In3AlAs4 in P-43m, interstitial As, in the growth that favours it most by r2SCAN+rVV10 with HSE06 band edges (remark: further charges may be stable) => formation energy with Fermi level in mid gap 3.00 eV
ScRhCuSi2 in F222 by HSEsol+SOC => density of states within about 0.4 eV of the Fermi level 0.436 states/eV per atom
MnIr2Zn in #225 by r2SCAN => elastic constant (C11) 313 GPa, elastic constant (C12) 192 GPa, elastic constant (C44) 157 GPa
Cu3NiO6 in #65 by r2SCAN+U => log moment slope with log volume 0.30, hydrostatic bulk modulus 179 GPa
C14H16N2O in #2 by r2SCAN+rVV10 => hole mass (at 25° from [101]) 3.8 m_e, hole mass (at 14° from [10−1]) 11 m_e, hole mass (at 9° from the normal to the ac plane) 26 m_e
Ho2GaSi in P21/m by r2SCAN (remark: 4f moments left out; the magnetic order is undecided) => net magnetic moment 0.09 μB/atom
F-43m GaSb(100) on Cmce Ba2PdF6(100) by r2SCAN+rVV10 with HSE06 band edges => valence offset (film less substrate) 3.20 eV, conduction offset (film less substrate) -0.21 eV
ordered Hf0.5Zr0.5O2 in #7, La-Ta pair (La(Zr)–Ta(Hf)), alloy in an ordered configuration by HSE06 (remark: the host may rearrange around La_Zr–Ta_Hf(+2); the host may rearrange around La_Zr(+2)) => binding energy (positive if they attract) (Fermi level at the host's own trapped hole's level) -0.07 eV
Zn2P2S6 (zinc phosphorus trisulfide) in #12 by AFQMC on cohesion (against r2SCAN+rVV10) => correction by AFQMC to the cohesive energy -0.09 eV per atom
HfIrPdIn in #216 by HSE06 => formation energy -0.82 eV/atom
MgZrCo in #63 by r2SCAN => bulk modulus 70 GPa
KSrVO4 (potassium strontium vanadate) in #19, evaluated at temperature T = 600 K by r2SCAN => lattice thermal conductivity (b) 1.1 W/(m K), lattice thermal conductivity (c) 0.96 W/(m K)
BeMnSi2O6 in #15 by r2SCAN+U shifted to the HSE06 gap => refractive index at long wavelengths 1.65, electronic permittivity 2.73, refractive index at 589 nm 1.67, birefringence at long wavelengths 0.024, birefringence at 589 nm 0.024, Abbe number 70
Cd3SSeTe in Imm2 by PET-OMAD-S (machine-learned potential) (remark: without LO-TO splitting) => highest zone-center phonon frequency 200 cm-1
TiO2 (titanium dioxide) in #62 by r2SCAN => volume 16.4 Å³/atom; vs experiment: TiO2 (P42/mnm): volume = 10.40 Å³/atom (diffraction)
Ca5(AsO4)3(O2) in #176 by r2SCAN => density 3.73 g/cm³
SrCu2GeSe4 in #40 by HSE06 => calculated band gap 1.70 eV
PbVO3Cl in #62 by HSE06 => lattice constant a 10.524 Å, lattice constant b 5.261 Å, lattice constant c 7.447 Å; vs experiment: a = 10.03, b = 5.273, c = 7.173 Å (295 K, powder X-ray diffraction, on the paper's own axes)
Cs2Mn3Te4 in #72, evaluated at temperature T = 300 K by r2SCAN+rVV10 => lattice thermal conductivity (a) 1.2 W/(m K), lattice thermal conductivity (b) 1.1 W/(m K), lattice thermal conductivity (c) 0.92 W/(m K)
La3Pd4Au2 in #12 by r2SCAN => permittivity at 633 nm (ε1) 4.5, permittivity at 633 nm (ε2) 14
C2H4Sb4 in #9 by LDA (remark: doubtful: it includes the strain energy of another functional's geometry) => formation energy 0.18 eV/atom
LiMg2In3 in Cmmm by r2SCAN => resistivity times mean free path along worst axis 11.7 ×10⁻¹⁶ Ω m²
BaAl4Se7 in #7, neutral Al-site vacancy (V(Al)) (site 1 of 4), 24 atoms per supercell, pure elements as reference by r2SCAN => formation energy 4.09 eV
a-Sc0.8Nb0.2O1.7 gate dielectric on 4H-SiC by r2SCAN with hybrid band edges (remark: a learned potential made the glass) => hole barrier 2.281 eV